DFT results

Crystal; Space group; Case; experimental value; Functional; Remark; Result
BiNi6Y12; Im-3; -; -; r²SCAN; -; "energy above hull 0.0 meV/atom; cohesive energy 4.58 eV/atom; states at Fermi level 0.87 per eV per atom; unenhanced Sommerfeld coefficient 38.8 mJ/(mol K²); density 5.79 g/cm³; formation energy with spin-orbit coupling -0.380 eV/atom"
Sn2GaIn3; Cmmm; -; -; r²SCAN; -; "energy above hull 106 meV/atom; cohesive energy 2.65 eV/atom; states at Fermi level 0.44 per eV per atom; unenhanced Sommerfeld coefficient 6.24 mJ/(mol K²); density 6.75 g/cm³; formation energy with spin-orbit coupling 0.106 eV/atom"
Ti2ZrO; Imma; -; -; PBEsol+DMFT; doubtful: the cells may differ in a second way, such as a distortion that only some of them made, so their differences needn't come from the stated change; electronic heat capacity coefficient γ 4.824 mJ/(mol K²)
InIr4Sr2Ge3; P-4m2; -; -; r²SCAN; -; "energy above hull 52 meV/atom; cohesive energy 5.21 eV/atom; states at Fermi level 0.40 per eV per atom; unenhanced Sommerfeld coefficient 9.5 mJ/(mol K²); density 10.88 g/cm³; formation energy with spin-orbit coupling -0.574 eV/atom"
a-Co-B-Si (20 at.% B and 15 at.% Si, balance Co); -; -; -; r²SCAN; a learned potential made the glass; "vibrational entropy at 300 K 2.77 k_B per atom; zero-point energy 53.2 meV/atom"
amorphous Ge24As12Te64; -; -; -; r²SCAN+rVV10; a learned potential made the glass; "vibrational entropy at 300 K 5.62 k_B per atom; zero-point energy 20.7 meV/atom"
Ta2Ga2Cu3CaO12; Pn-3; -; -; r²SCAN; -; "isochoric heat capacity (50 K) 48 J/(mol K); isochoric heat capacity (100 K) 152 J/(mol K); isochoric heat capacity (200 K) 304 J/(mol K); isochoric heat capacity (298 K) 384 J/(mol K); isochoric heat capacity (600 K) 464 J/(mol K); isochoric heat capacity (1000 K) 486 J/(mol K)"
CrW2NbN2; P4mm; -; -; PBEsol+DMFT; -; electronic heat capacity coefficient γ 5.562 mJ/(mol K²)
Sn2Au2Ni3; R-3m; -; -; r²SCAN; -; "energy above hull 103 meV/atom; cohesive energy 3.95 eV/atom; states at Fermi level 0.45 per eV per atom; unenhanced Sommerfeld coefficient 7.42 mJ/(mol K²); density 12.2 g/cm³; formation energy with spin-orbit coupling -0.056 eV/atom"
AlB2-type MoB2; -; -0.5% strain applied along the [1-100] axis; unstrained MoB2 (phase not stated): Sommerfeld coefficient 3.39 mJ/(mol K²); PBEsol+DMFT; -; electronic heat capacity coefficient γ 4.080 mJ/(mol K²)
In3GaSn; P21/m; -; -; r²SCAN; -; "cohesive energy 2.58 eV/atom; states at Fermi level 0.38 per eV per atom; unenhanced Sommerfeld coefficient 4.55 mJ/(mol K²); density 6.97 g/cm³; formation energy with spin-orbit coupling 0.076 eV/atom"
CuMnCrS4; Imma; -; -; r²SCAN; -; "isochoric heat capacity (50 K) 24.5 J/(mol K); isochoric heat capacity (100 K) 76.3 J/(mol K); isochoric heat capacity (200 K) 134.4 J/(mol K); isochoric heat capacity (298 K) 154.7 J/(mol K); isochoric heat capacity (600 K) 169.4 J/(mol K); isochoric heat capacity (1000 K) 172.9 J/(mol K)"
CoIrMoW; Pmmm; -; -; PBEsol+DMFT; -; electronic heat capacity coefficient γ 5.936 mJ/(mol K²)
Ru3Ta; P63/mmc; -; -; PBEsol+DMFT; -; electronic heat capacity coefficient γ 14.216 mJ/(mol K²)
In2Ag3MgY3; Amm2; -; -; r²SCAN; -; "energy above hull 7 meV/atom; cohesive energy 3.50 eV/atom; states at Fermi level 0.63 per eV per atom; unenhanced Sommerfeld coefficient 13.41 mJ/(mol K²); density 6.69 g/cm³"
Ag2RhZr; I4/mmm; -; -; r²SCAN; -; "energy above hull 84 meV/atom; cohesive energy 4.57 eV/atom; states at Fermi level 0.26 per eV per atom; unenhanced Sommerfeld coefficient 2.44 mJ/(mol K²); density 10.03 g/cm³"
NaLi2HfF8; I-4; -; -; r²SCAN; -; "energy above hull 58 meV/atom; cohesive energy 4.71 eV/atom; states at Fermi level 0.64 per eV per atom; unenhanced Sommerfeld coefficient 18.1 mJ/(mol K²); density 4.45 g/cm³; formation energy with spin-orbit coupling -3.241 eV/atom"
GaPtYLa; Amm2; -; -; r²SCAN; -; "energy above hull 74 meV/atom; cohesive energy 5.09 eV/atom; states at Fermi level 0.63 per eV per atom; unenhanced Sommerfeld coefficient 5.96 mJ/(mol K²); density 8.21 g/cm³; formation energy with spin-orbit coupling -0.937 eV/atom"
NbZr2HfN4; P3m1; -; -; PBEsol+DMFT; -; electronic heat capacity coefficient γ 7.616 mJ/(mol K²)
Ag2CuMg; I4/mmm; -; -; r²SCAN; -; "energy above hull 67 meV/atom; cohesive energy 2.89 eV/atom; states at Fermi level 0.28 per eV per atom; unenhanced Sommerfeld coefficient 2.64 mJ/(mol K²); density 7.89 g/cm³"
Sn2PdTi8; C2/m; -; -; r²SCAN; -; "energy above hull 64 meV/atom; cohesive energy 4.68 eV/atom; states at Fermi level 0.86 per eV per atom; unenhanced Sommerfeld coefficient 22.2 mJ/(mol K²); density 6.21 g/cm³; formation energy with spin-orbit coupling -0.309 eV/atom"
ZnMg2SrGe; I4mm; -; -; r²SCAN; -; "energy above hull 30 meV/atom; cohesive energy 2.52 eV/atom; states at Fermi level 0.30 per eV per atom; unenhanced Sommerfeld coefficient 3.60 mJ/(mol K²); density 3.89 g/cm³"
VTaO5; P21/c; element: V; -; r²SCAN+U, harmonic; -; "ratio of the lowest phonon gap's upper edge to its lower (1 if there is no gap) by r2SCAN+U 1.42; zero-point energy by r2SCAN+U 72.0 meV per atom; vibrational entropy at 298 K by r2SCAN+U 144.2 J/(mol K); mean frequency of V's vibrations by r2SCAN+U 442 cm⁻¹; mean force constant of V by r2SCAN+U 789 N/m; root-mean-square displacement of V along one axis at 0 K by r2SCAN+U 0.036 Å"
Co8MoWTi2; P3m1; +5.4% [0001]/[1-100] shear strain; -; PBEsol+DMFT; -; electronic heat capacity coefficient γ 86.58 mJ/(mol K²)
triclinic IrTe2; P-1; -; "IrTe2 (C2/m): Sommerfeld coefficient 1.8 mJ/(mol K²) (at low temperatures, from the heat capacity, on a polycrystal); IrTe2 (P-3m1): density 10.3 g/cm³ (X-ray density)"; r²SCAN+rVV10; -; "energy above hull 32 meV/atom; cohesive energy 4.51 eV/atom; states at Fermi level 0.29 per eV per atom; unenhanced Sommerfeld coefficient 2.07 mJ/(mol K²); density 10.17 g/cm³; formation energy with spin-orbit coupling -0.298 eV/atom"
(001)-oriented Ni8Sb surface; I4/mmm; 7.2 Å thick film; -; PBEsol+DMFT; -; electronic heat capacity coefficient γ 162.72 mJ/(mol K²)
Pt2Ga3 with gold occupying 4 out of 8 platinum sites and tin occupying 1 out of 12 gallium sites; -; -; -; r²SCAN; it fails the test of stability; "volume change on forming from the elements -2.02 %; heat of formation -0.402 eV/atom; energy above competing phases 0.060 eV/atom"
GaV6Si; Amm2; -; -; r²SCAN; -; "energy above hull 49 meV/atom; cohesive energy 4.79 eV/atom; states at Fermi level 0.49 per eV per atom; unenhanced Sommerfeld coefficient 9.28 mJ/(mol K²); density 6.33 g/cm³"
Pt2Pd9Mn; P4/mmm; -; -; r²SCAN; -; "energy above hull 19 meV/atom; cohesive energy 4.43 eV/atom; states at Fermi level 1.12 per eV per atom; unenhanced Sommerfeld coefficient 31.8 mJ/(mol K²); density 12.97 g/cm³; formation energy with spin-orbit coupling -0.143 eV/atom"
InIr4La2As3; P-4m2; -; -; r²SCAN; -; "energy above hull 78 meV/atom; cohesive energy 5.52 eV/atom; states at Fermi level 0.49 per eV per atom; unenhanced Sommerfeld coefficient 11.6 mJ/(mol K²); density 11.92 g/cm³; formation energy with spin-orbit coupling -0.768 eV/atom"
PdCuTe2; P-3m1; -; -; r²SCAN, harmonic, at constant volume; -; harmonic heat capacity at 298 K by r2SCAN 97.6 J/(mol K)
epsilon1-Cu3Ge; Pmmn; -; -; r²SCAN; -; "volume at 300 K 12.60 Å³/atom; density at 300 K 8.68 g/cm³; static bulk modulus 143 GPa; bulk modulus at 0 K 140 GPa; bulk modulus at 300 K 132 GPa; heat capacity at constant pressure at 300 K 100.4 J/(mol K)"